Formula; Symmetry; System; Functional; Remark; net magnetization [μB per atom]; experiment
GdRh₅Si₃; P6₃/m; -; r2SCAN; -; 0.00; -
Y₄MgAg₃; Pmmm; -; r2SCAN; -; 0.00; -
MnNiPdSe₆; P312; -; LDA; not the ground state; 0.30; -
Ag₂MnCl₄; I4̄; -; PBEsol; -; 0.71; -
Hf₄NbZn₅; P4/mmm; -; r2SCAN; -; 0.00; -
GdTaS4; C2/c; -; PBEsol; -; 1.17; -
CsPtGa₂; R3̄m; -; r²SCAN+rVV10; -; 0.00; -
UPS; P4/nmm; -; OFR2; -; 0.70; saturation moment per atom = 0.3467 μB (5 K, spontaneous moment from easy-axis magnetisation)
Heusler Ru₂MnSi; Fm3̄m; -; r²SCANh; in its own antiferromagnetic order; 0.00; -
laihunite (Fe₃Si₂O₈); -; -; r²SCAN+U; -; 0.00; -
CuTiO₃ (copper titanate); Imm2; -; r²SCAN+U; -; 0.00; -
PbZrO₃ (lead zirconate); I4/m; -; HSE06; -; 0.00; -
AgZn₂AlSe₄; I4̄2m; -; r2SCAN; -; 0.00; -
FeNi4Pt4; I4/mmm; -; r2SCAN; -; 0.89; -
K₂V₆O₁₃; C2/m; -; PBE+U; -; 0.29; -
Zr₂ZnAl₃; R3̄m; -; r²SCAN+rVV10; -; 0.00; -
La₂ZnRhSe₆; R3̄m; -; r²SCAN+rVV10; -; 0.00; -
Sr₃Lu₄O₉; R32; -; r²SCAN+rVV10; -; 0.00; -
Y5In2Bi; I4/mcm; -; r2SCAN; -; 0.27; -
MoAu3P2; Pccm; -; r²SCAN+rVV10; -; 0.00; -
Ni2Pt; P1; -; r2SCAN; -; 0.65; -
Cs₃UI₆; P4₂/m; -; r²SCAN+U; -; 0.30; -
Sr₇Mn₄O₁₅; P2₁/c; -; r²SCAN+U; -; 0.00; -
FeRh2Al8; Immm; (001) surface, 5.3 Å film; r²SCAN+rVV10; "not the ground state; doubtful"; 0.08; -
MgHf2N3; C2/m; -; r2SCAN; -; 0.00; -
MoMn₂B₄; Immm; -; r2SCAN; -; 0.61; -
Ga₂BiP; I4̄2d; -; r²SCANh; -; 0.00; -
GdVO3; Pnma; -; r²SCAN+U; -; 1.00; -
WNb₂Co; R3̄m; -; PBEsol; -; 0.13; -
Rb₂Na₂BaF₇; C2/m; -; r2SCAN; -; 0.08; -
TiBrI₂; Ama2; -; rVV10; doubtful: the k-mesh, or the interpolation on it, may be too coarse; 0.04; -
TaFe₃; P6₃/mmc; -; r2SCAN; -; 1.42; -